{"compound": "thorium sesquisulfide", "space_group": "Pnma, orthorhombic", "method": "r²SCAN", "states at the Fermi level [per eV per atom]": 0.43}
{"compound": "B-tantala", "system": "ε_biax = -1% in the (100) plane", "method": "PBEsol", "volume [Å³ per atom]": 11.8, "experiment": "unstrained Ta2O5 (Pmmm): volume 12.73 Å³/atom (diffraction)"}
{"compound": "Ba2YTaO6", "space_group": "Fm-3m", "system": "electrons", "method": "HSE06 + spin-orbit coupling", "Seebeck coefficient at 600 K (doping 1e+18 per cm³) [μV/K]": -660, "Seebeck coefficient at 600 K (doping 1e+19 per cm³) [μV/K]": -463, "Seebeck coefficient at 600 K (doping 1e+20 per cm³) [μV/K]": -273, "Seebeck coefficient at 600 K (doping 1e+21 per cm³) [μV/K]": -119}
{"compound": "BaPdTlPb", "space_group": "Cmc2_1, orthorhombic", "method": "r²SCAN", "unscreened plasma energy of free electrons [eV]": 3.77, "least unscreened plasma energy over polarisations [eV]": 3.60, "lowest plasmon [eV]": 10.10, "sunlight absorbed by an opaque piece [%]": 45, "daylight through a 10 nm film [%]": 26, "width of hyperbolic range [eV]": 0.00}
{"compound": "NbRhIrZn", "space_group": "I-4m2, tetragonal", "method": "r²SCAN", "reflectance (450 nm) [%]": 54, "reflectance (550 nm) [%]": 53, "reflectance (633 nm) [%]": 54, "reflectance (650 nm) [%]": 55}
{"compound": "SnS2", "space_group": "I-42d", "system": "(110) surface, 6.1 Å film", "method": "sX-LDA", "surface ionization energy [eV]": 7.13, "experiment": "SnS2 (P-3m1): surface ionisation energy 6.54 eV"}
{"compound": "CaScAu2Ga2", "space_group": "P-3m1, trigonal", "method": "vdW-DF3-opt1", "volume [Å³ per atom]": 19.6}
{"compound": "niobium mononitride", "space_group": "P-62m, hexagonal", "system": "neutral N vacancy (VN), calculated in a cell of 36 atoms", "method": "HSE06", "density of states within about 0.4 eV of the Fermi level [states/eV per atom]": 0.185}
{"compound": "BaPd3Ag9", "space_group": "C2/m", "method": "r²SCAN", "reflectance (450 nm) [%]": 49, "reflectance (550 nm) [%]": 55, "reflectance (633 nm) [%]": 61, "reflectance (650 nm) [%]": 62}
{"compound": "Ca2LaNbO6", "space_group": "R3, rhombohedral", "system": "Mg dopant on a La site (MgLa)", "method": "r²SCAN with HSE06 band edges", "remark": "further charges may be stable", "transition level above valence band (0/-1) [eV]": 1.22, "transition level below conduction band (0/-1) [eV]": 4.11}
{"compound": "Rh5Zn", "space_group": "Cmmm, orthorhombic", "method": "r²SCAN", "absorption of a small sphere in water (400 to 700 nm) [μm²/μm³]": 8.6, "absorption of a small sphere in water (700 to 1350 nm) [μm²/μm³]": 1.9}
{"compound": "SbAsF8", "space_group": "P21/m", "method": "r²SCAN+rVV10", "nearest neighbours (As–F) [Å]": 1.72, "nearest neighbours (Sb–F) [Å]": 1.86}
{"compound": "majindeite (Mg2Mo3O8)", "method": "HSE06 + spin-orbit coupling", "undoped conductivity over relaxation time (a, 900 K) [×10¹⁸ per Ω m s]": 0.00020, "undoped conductivity over relaxation time (c, 900 K) [×10¹⁸ per Ω m s]": 3.2e-05}
{"compound": "a-Zr0.63Si0.23Ba0.14O1.86", "method": "r²SCAN+rVV10", "remark": "a learned potential made the glass", "mean Born charge (Ba) [e]": 2.82, "mean Born charge (O) [e]": -2.30, "mean Born charge (Si) [e]": 3.50, "mean Born charge (Zr) [e]": 4.85}
{"compound": "K2CdGeSe4", "space_group": "I-4, tetragonal", "method": "HSE06", "lattice constant a [Å]": 7.544, "lattice constant c [Å]": 8.817, "density [g/cm³]": 3.833, "mean distance to the nearest neighbour [Å]": 2.652}
{"compound": "Pt5AlP", "space_group": "P4/mmm, tetragonal", "system": "electron carriers", "method": "r²SCAN + spin-orbit coupling", "remark": "The undoped crystal's own electrons and holes change the coefficient by 10 μV/K or more up to 10²¹ per cm³ at 300 K, up to 10²¹ at 600 K and up to 10²¹ at 900 K, and the second set's often at heavier doping and lower temperature too. Those values hang on the overlap, and on giving electrons and holes the same relaxation time. r2SCAN can close a real gap. HSE06 gives these bands no gap", "Seebeck coefficient at 600 K (doping 1e+18 per cm³) [μV/K]": -3, "Seebeck coefficient at 600 K (doping 1e+19 per cm³) [μV/K]": -3, "Seebeck coefficient at 600 K (doping 1e+20 per cm³) [μV/K]": -4, "Seebeck coefficient at 600 K (doping 1e+21 per cm³) [μV/K]": -12}